Simulation summary

DD-r²SCANH with spin-orbit coupling run on RaHI (P4/nmm, no. 129) finished: DD-r2SCANH minimum direct gap minus fundamental gap = 0.00 eV
PBEsol run on B3 zinc oxide, +3% biaxial strain in the (111) plane, other dimensions held finished: calculated energy band gap = 0.5 eV; vs experimental value: unstrained ZnO (zinc blende, F-43m): band gap 3.27 eV
LDA run on AlGa2N3 (P3m1, no. 156), +1% biaxial strain in the (0001) plane finished: calculated energy band gap = 2.3 eV; vs experimental value: AlGa2N3 (alloy, P63mc): band gap 4.09 eV (film, photoluminescence peak)
HSE06 run on TlHgO2Cl (C2/m) finished: ΔEf = -0.5 eV per atom
r²SCAN+rVV10 run on Au2HgSe2 (C2/m, no. 12) finished: ρ = 9.66 g/cc, cohesive energy Ec = 2.85 eV per atom
r²SCAN+rVV10 run on hydrogen iodide (C2/c, no. 15) finished: magnetization M = 0.0 μB per atom
PBEsol run on cesium auride (Pm-3m, no. 221) finished: a = 4.169 Å, ρ = 7.562 g/cc, ⟨dNN⟩ = 3.610 Å, shortest bond length from Au to its first coordination sphere = 3.610 Å, longest center-to-vertex distance in the Au coordination polyhedron = 3.610 Å; vs experimental value: a = 4.262 Å (diffraction), density 7.065 g/cm³ (CsCl type)
r²SCAN run on Cu2O:N ([N] = 10^18 cm⁻³, growth temperature 700 °C, anion share 1) finished: decimal logarithm of the hole number density per cubic centimetre = 19.39, log10 of the compensating charge density in e/cm³ = 14.71, supersaturation of the dopant = 0.403 eV
r2SCAN run on ZrUN2 (I4_1/amd, no. 141) finished: ρ = 11.08 g/cc, formation energy with respect to competing phases = 69 meV/atom, cohesive energy Ec = 6.90 eV per atom, total DOS at the Fermi energy = 0.44 per eV per atom
r2SCAN run on PbKIF4 (I4mm, no. 107) finished: average volume per atom = 21 Å³/atom
PBE run on cubic boron nitride, -1% biaxial strain in the (111) plane finished: hole effective mass mh* harmonically averaged over directions = 0.520 m₀, total energy per atom referenced to zero strain = 3.908 meV/atom, average in-plane normal stress (+ tensile, − compressive) = -10.71 GPa
r²SCAN+U run on iron(III) fluoride (P6_322, no. 182) finished: largest site-resolved magnetic moment = 4.09 Bohr magnetons, magnetization = 0.00 T, FM stabilisation energy against the most favourable competing order = -119 meV per magnetic atom; vs experimental value: FeF3 (R-3c): saturation magnetisation 0.004 T (300 K); FeF3 (pyrochlore, Fd-3m): ordered moment 3.32 μB (for Fe, neutron diffraction)